First-principles data

ThLa3H8 [Pm-3m], (111) surface plane / r²SCAN / surface energy: 0.80 J/m²
HgCs2Br3Cl [Immm] / r2SCAN+rVV10 / n-type DOS effective mass: 0.56 m0 / 300 K effective density of conduction-band states N_C: 1e+19 per cm³ / energy separation between the two lowest conduction bands: 3.27 eV / effective mass of holes: 0.66 m0 / hole density-of-states effective mass: 1.6 m0 / effective density of states at the valence band edge at 300 K: 5.3e+19 per cm³
Hf7Ca2O16 [R-3] / DD-RSH-CAM with spin-orbit coupling / calculated DD-RSH-CAM E_g(min. direct) − E_g(fundamental): 0.03 eV
Pt3Co3MoTi [P-4m2], constrained to the TiMoCo3Al3 lattice / PBEsol+DMFT / largest persistent d-electron local moment in the paramagnet: 0.660 μ_B / maximum instantaneous local moment of a d shell: 1.767 μ_B / quasiparticle mass enhancement factor m*/m_b: 1.688
Li2IrCl6 (lithium hexachloroiridate(IV)) [R-3] / optPBE-vdW / cell volume per atom: 21.4 Å³ per atom
TiCa4N4 [P-1], 300 K / r²SCAN / κ_ph ∥ a: 4.9 W/mK / κ_lat (b axis): 4.5 W/mK / c-axis phonon thermal conductivity k_ph: 4.3 W/mK
Pb3GeO5 [P21], C-on-O substitution, Wyckoff position 2a (0.2, 0.54, 0.4) / r2SCAN with HSE06 band edges / unpaired-electron count n_unp at a net charge of +4: 0.00 / unpaired-electron count n_unp at a net charge of +2: 0.00 / unpaired-electron count n_unp at a net charge of 0: 0.00 / unpaired-electron count n_unp at a net charge of -1: 1 / unpaired-electron count n_unp at a net charge of -2: 0.00
HfZrSSe3 [Cm], sheet, 2 layers / rev-vdW-DF2 / cleaving energy: 0.32 J/m²
Ga2S3 [P-3m1] / HSE06+D3 / calculated band gap: 2.57 eV; vs experiment: Ga2S3 (monoclinic, Cc): band gap 3.05 eV (single crystal, 300 K, thermoreflectance)
SnGe4O5 [C2/m] / GGA-PBEsol / E_f: -1.08 eV/atom
InSc6S4 [Cmcm] / r²SCAN / superconducting pairing gap: 0.029 meV / London penetration depth λ_L: 110 nm / superconducting coherence length: 1400 nm / renormalized Sommerfeld coefficient γ_0(1 + λ_ep): 18 mJ/(K² mol of formula units) / density of states at the Fermi level for both spins: 0.51 per eV per atom / unscreened plasma energy ħω_pl: 2.2 eV
BaPb2SrO4 [P4/mmm] / HSE03 / electron effective mass m*: 0.17 m0